[r2SCAN+rVV10] F-43m GaP(110) on C2/m Al2O3(100): work of interfacial separation = 0.328 J m⁻², d_min (film–substrate) = 2.94 Å, interface dipole Δ = -0.358 eV
[r2SCAN+rVV10] InGdI in P-3m1, No. 164: energy above hull (E_hull) = 33 meV per atom, cohesive energy (E_coh) = 3.82 eV atom⁻¹, crystal density = 6.63 g cm⁻³, heat of formation with spin-orbit effects included = -1.023 eV atom⁻¹
[DFT (r2SCAN)] V2Ba3O8 in R-3m, No. 166: electron effective mass m* = 2.60 m0
[DFT (r2SCAN)] Au3AgLa6 in P21/m, No. 11: formation energy from the elements = -0.57 eV atom⁻¹
[DFT (r2SCAN)] Li4BeN2 in R-3m: N NQCC (absolute value) = 0.485 MHz, highest zero-field quadrupole resonance frequency of the N nuclei = 0.364 MHz
[DFT (r2SCAN)] Al2Zn3Mg2 in C2/m, No. 12: ħω_p = 8.48 eV, v_F,rms = 12.3 ×10⁵ m/s, ρ·λ = 8.78 ×10⁻¹⁶ Ω m², minimum plasma frequency = 7.58 eV, ω_p,max = 9.14 eV, resistivity scaling figure of merit ρλ for the best axis = 7.84 ×10⁻¹⁶ Ω m²
[DFT (LDA)] TiAl3-type Pd3Ta, at 5 GPa: D(E) averaged from about 0.2 eV below to about 0.2 eV above E_F = 0.365 states/eV per atom, Fermi-surface average of v_F = 5.289 10⁵ m/s
[DFT (r2SCAN)] ScBe3N3 in R-3, No. 148: crystal density = 3.24 g cm⁻³, E_hull (compound itself excluded from the hull) = 110 meV per atom, cohesive energy (E_coh) = 5.62 eV atom⁻¹
[r2SCAN+rVV10] PaAc3K4Se8 in R-3m, No. 166: per-atom electron population of the occupied Pa(5f) states = 2.0, occupied Pa 5f band center relative to the Fermi level = -0.87 eV, per-atom electron population of the occupied Se(4p) states = 4.7, occupied Se 4p band center relative to the Fermi level = -3.79 eV
[r2SCAN+rVV10] CsAgO in I4/mmm, (101) surface, ending in half a plane of Cs over O, from the bulk band edges: valence band maximum below the vacuum level = 2.76 eV
[DFT (r2SCAN)] MgSc2O in R3m, No. 160: electron count per formula unit in the interstitial region = 0.78
[DFT (r2SCAN)] Nb2FeB2 in P4/mbm: atomic volume = 11.4 A^3/atom
[DFT (r2SCAN)] Ga3Co5 in Cmmm, No. 65: D(E) averaged from about 0.2 eV below to about 0.2 eV above E_F = 0.389 states/eV per atom, spin polarisation in the vicinity of the Fermi level = -4.09 %, largest local spin magnetic moment μ_spin = 2.157 μ_B
[DFT (r2SCAN)] Y2TiIr4Ga3 in P-4m2: density of states at the Fermi level with spin-orbit coupling = 0.52 per eV per atom
[DFT (r2SCAN)] Sc3Pd2Al3 in P-62m: ħω_p = 3.89 eV, v_F,rms = 4.27 ×10⁵ m/s, ρ·λ = 15.5 ×10⁻¹⁶ Ω m², minimum plasma frequency = 2.75 eV, ω_p,max = 5.49 eV, resistivity scaling figure of merit ρλ for the best axis = 8.56 ×10⁻¹⁶ Ω m²
[DFT (r2SCAN)] Al5Zn2Hf in C2/m, No. 12: Hf 5d contribution to N(E_F) in states per eV per Hf atom = 0.57, Zn 3d contribution to N(E_F) in states per eV per Zn atom = 0.013, Al 3p contribution to N(E_F) in states per eV per Al atom = 0.21
[LAK] pyrite-type MnTe2: formation energy from the elements = -0.39 eV atom⁻¹ [expt.: formation enthalpy -30 kcal/mol (298 K)]
[r2SCAN+D3(BJ)] 3R-MoSe2 in R3m, +1.5% uniaxial strain along [11-20] (remark: without LO-TO splitting): highest optical phonon frequency at Γ = 352 1/cm [expt.: MoSe2 (monolayer, P63/mmc): highest zone-centre phonon 355.1 cm⁻¹ (monolayer, 4 K, near-resonant Raman)]
[DFT (r2SCAN)] SrLa3Cu4O10 in Pm: average volume of strontium atoms by Bader partitioning = 15.6 Å3, average volume of lanthanum atoms by Bader partitioning = 17.2 Å3, average volume of copper atoms by Bader partitioning = 9.5 Å3, average volume of oxygen atoms by Bader partitioning = 11.7 Å3
[DFT (r2SCAN)] Ga2InZnBa in Imm2, No. 44: formation energy from the elements = -0.45 eV atom⁻¹
[DFT (LDA)] BiBr3 in C2/m, No. 12: computed bandgap = 2.52 eV
[r2SCAN+U] VTaSr2O6 in I4/m, No. 87: formation energy from the elements = -3.25 eV atom⁻¹
[r2SCAN+rVV10] In2NiTe4 in P1, No. 1: stiffness matrix element C24 = -1.3 GPa, stiffness matrix element C25 = -1.5 GPa, stiffness matrix element C26 = -1.7 GPa, stiffness matrix element C34 = -1.2 GPa, stiffness matrix element C35 = 1.0 GPa, stiffness matrix element C36 = 0.5 GPa
[DFT (r2SCAN)] PtLaGeO in P4/nmm, No. 129: average QTAIM charge of La = 2.01 e, average QTAIM charge of Pt = -0.80 e, average QTAIM charge of Ge = 0.16 e, average QTAIM charge of O = -1.36 e
[r2SCAN+rVV10 and r2SCAN] BeZnTe2 in P-4m2, No. 115: longitudinal e_max = 0.13 C/m2, maximum longitudinal piezoelectric strain coefficient = 1.6 pC/N, largest shear piezoelectric strain coefficient = 2.9 pC/N, hydrostatic d coefficient magnitude = 0.0 pC/N, maximum longitudinal piezoelectric voltage coefficient = 19.0 mV m/N, largest squared electromechanical coupling coefficient for thickness vibration = 0.2 %
[PET-OMAD-S (machine-learned potential)] GaV2Si in P63/mmc, No. 194: atomic volume = 14.7 A^3/atom
[r2SCAN shifted to the HSE06 gap] Ag2Se2O7 in C2/m, No. 12: computed absorption onset energy minus bandgap = 0.70 eV, photon energy hν at the 10 per micron onset of direct absorption = 3.25 eV, absorption coefficient at 589 nm from direct transitions = 0.00 per μm, ideal solar conversion efficiency of a 0.5 micron thick PV cell without phonon-assisted absorption = 7.2 %
[DFT (r2SCAN)] Li3ScB2O6 in P21/c, No. 14: stiffness matrix element C46 = 4.1 GPa
[hybrid DFT (HSE06)] RhTi2 in C2/m, No. 12: computed bandgap = 0.00 eV [expt.: RhTi2 (phase not stated): band gap 0 eV (a metal, no gap)]
[r2SCAN + spin-orbit coupling] HfS2 in R-3m, No. 166 (remark: The undoped crystal's own electrons and holes change the coefficient by 10 μV/K or more up to 10¹⁸ per cm³ at 900 K, and the second set's often at heavier doping and lower temperature too. Those values hang on the gap, and on giving electrons and holes the same relaxation time. r2SCAN usually makes a gap too narrow. HSE06 gives these bands a gap of 1.80 eV): intrinsic conductivity normalised by the relaxation time τ at 600 K = 5.5e-05 ×10¹⁸ per Ω m s, intrinsic conductivity normalised by the relaxation time τ at 900 K = 0.0064 ×10¹⁸ per Ω m s
[DFT (PBEsol)] Bi2ScGa in Ama2, No. 40: formation energy from the elements = -0.13 eV atom⁻¹
[DFT (r2SCAN)] Nb14RuIr in Cmmm: nearest-neighbour Nb–Ru distance = 2.74 Å, nearest-neighbour Nb–Ir distance = 2.76 Å, smallest niobium–niobium separation d_min = 2.78 Å